Calculated properties

| Compound | Space group | Method | Result | experiment |
|---|---|---|---|---|
| BaTe2Tl2 | R-3m, No. 166 | HSE06+D3 | calculated direct band gap 1.47 eV; calculated SOC-corrected band gap 0.71 eV; calculated density 7.21 g cm⁻³; energy relative to competing phases 64 meV/atom | - |
| AlBi2BrS4 | C2/m, No. 12 | r2SCAN+rVV10 | calculated direct band gap 2.18 eV; calculated SOC-corrected band gap 1.67 eV | - |
| Ga2MgO6Ti | R3, No. 146 | HSE06 | calculated direct band gap 5.20 eV; calculated SOC-corrected band gap 5.08 eV | - |
| CrGe2LiO6 | P21/c, No. 14 | HSE06 | calculated direct band gap 4.76 eV | - |
| 2H-SnS2 | P-3m1 | HSE06+D3 | calculated direct band gap 2.84 eV; calculated density 4.65 g cm⁻³; energy relative to competing phases -81 meV/atom | smallest direct gap = 2.88 eV (optical measurement), density = 4.5 g/cm³ (hexagonal) |
| Cs2Pb2BrCl5 | Amm2 | r2SCAN+rVV10 | calculated direct band gap 2.52 eV; calculated SOC-corrected band gap 1.40 eV | - |
| ullmannite-type IrSbSe | - | GW (G0W0@r2SCAN) | calculated direct band gap 1.98 eV; quasiparticle weight at the valence band maximum 0.78; renormalisation factor Z at the conduction-band minimum 0.80; calculated SOC-corrected band gap 1.67 eV; calculated direct band gap with SOC 1.89 eV | - |
| KBeF3 | P212121 | HSE06 | calculated direct band gap 9.43 eV; calculated SOC-corrected band gap 9.40 eV | - |